{"compound": "Na4ZrTi4O12", "space_group": "P-3", "method": "r2SCAN meta-GGA", "calculated Eg [eV]": 3.69}
{"compound": "InThNSe2", "space_group": "P2_1/m", "method": "an optimally tuned hybrid with spin-orbit coupling", "calculated Eg [eV]": 1.10}
{"compound": "CsRb2Ag3Sb2", "space_group": "R-3m", "system": "no spin", "method": "r2SCAN meta-GGA", "calculated Eg [eV]": 1.48}
{"compound": "Ni2O3", "space_group": "R-3", "method": "r2SCAN meta-GGA", "calculated Eg [eV]": 0.77}
{"compound": "NaBa4CuO4(CO3)2", "space_group": "I-42m", "method": "HSE06 hybrid DFT", "calculated Eg [eV]": 2.86}
{"compound": "Cs2TeCl6", "space_group": "Fm-3m", "method": "DFT-LDA", "calculated Eg [eV]": 2.31, "measured": "optical gap = 3.15 eV (powder, 300 K, UV-vis absorption)"}
{"compound": "HCl phase III", "method": "rev-vdW-DF2", "calculated Eg [eV]": 5.62}
{"compound": "Cs2SnBr3I3", "space_group": "R3m", "method": "WC", "calculated Eg [eV]": 0.60, "measured": "Cs2SnBr3I3 (cubic, Fm-3m): band gap = 1.43 eV"}
{"compound": "zinc-blende GaAs", "space_group": "F-43m", "system": "at 2 GPa", "method": "DFT-LDA", "calculated Eg [eV]": 0.64, "measured": "GaAs (cubic, F-43m) at ambient pressure: band gap = 1.42 eV (direct)"}
{"compound": "Nowotny–Juza LiZnP", "method": "r2SCAN+D3(BJ)", "calculated Eg [eV]": 1.63, "measured": "band gap = 2.04 eV (direct)"}
{"compound": "KNO3", "space_group": "P6_3/mmc", "method": "r2SCAN meta-GGA", "calculated Eg [eV]": 3.39}
{"compound": "ordered Ta0.5Nb0.5N", "space_group": "Imm2", "method": "r2SCAN meta-GGA", "calculated Eg [eV]": 0.17}
{"compound": "BiNbO4", "space_group": "C2/c", "method": "HSE06 hybrid DFT", "calculated Eg [eV]": 3.65, "measured": "BiNbO4 (Pnna): optical gap = 3.08 eV (at an unstated temperature, by diffuse reflectance, on a polycrystal)"}
{"compound": "KTaF6", "space_group": "Fm-3m", "method": "PBE0", "calculated Eg [eV]": 9.63}
{"compound": "LiSrLaF6", "space_group": "P3", "method": "HSE06 hybrid DFT", "calculated Eg [eV]": 9.79}
{"compound": "ordered Ge0.5Si2.5N4", "space_group": "I-4", "system": "+2% biaxial strain in the (110) plane", "method": "HSE06@PBE", "calculated Eg [eV]": 4.87}